DFT results

Compound, Symmetry, Method, Result, measured
Ba2AgGa7, No. 115, r2SCAN meta-GGA, shear modulus 30 GPa; Young's modulus E 76 GPa, -
ZnGa4Al5, Pmmm, r2SCAN meta-GGA, shear modulus 15.8 GPa; Young's modulus E 44.2 GPa; Poisson's ratio (μ) 0.40; density 4.89 g/cm^3; B 75.8 GPa; universal elastic anisotropy index 0.25, -
Zr2Co3Pt, R-3m, r2SCAN meta-GGA, shear modulus 77.5 GPa; Young's modulus E 202 GPa; Poisson's ratio (μ) 0.30; density 10.2 g/cm^3; B 166 GPa; universal elastic anisotropy index 0.30, -
RuRhGaSn, F-43m, r2SCAN meta-GGA, shear modulus 61.0 GPa; Young's modulus E 166 GPa; Poisson's ratio (μ) 0.36; density 10.8 g/cm^3; B 197 GPa; universal elastic anisotropy index 0.33, -
Ba2MnF6, No. 139, r2SCAN+U, shear modulus 25.1 GPa; Young's modulus E 66.2 GPa; Poisson's ratio (μ) 0.32; density 5.18 g/cm^3; B 58.3 GPa; universal elastic anisotropy index 1.1, -
CuInSe2, P-4m2, r2SCAN+rVV10, shear modulus 23 GPa; Young's modulus E 61 GPa, "CuInSe2 (I-42d): shear modulus 21.81 GPa (polycrystal, 295 K, from pulse-echo speeds of sound); CuInSe2 (chalcopyrite, I-42d): Young's modulus 68.8 GPa (ultrasound)"
KW3Cl9, No. 162, r2SCAN+U, shear modulus 7.5 GPa; Young's modulus E 19.2 GPa; Poisson's ratio (μ) 0.27; density 4.48 g/cm^3; B 14.2 GPa; universal elastic anisotropy index 0.51, -
Fe2Ir, No. 139, r2SCAN meta-GGA, shear modulus 103 GPa; Young's modulus E 268 GPa, -
Pd3Se2, No. 155, r2SCAN meta-GGA, shear modulus 33 GPa; Young's modulus E 89 GPa, -
Zr3AlCN, No. 164, r2SCAN meta-GGA, shear modulus 113 GPa; Young's modulus E 274 GPa; Poisson's ratio (μ) 0.22; density 5.85 g/cm^3; B 161 GPa; universal elastic anisotropy index 0.05, -
Mn2FeGa7N10, No. 115, DFT (PBEsol), shear modulus 87 GPa; Young's modulus E 227 GPa, -
UFeSi, No. 62, r2SCAN meta-GGA, shear modulus 53 GPa, -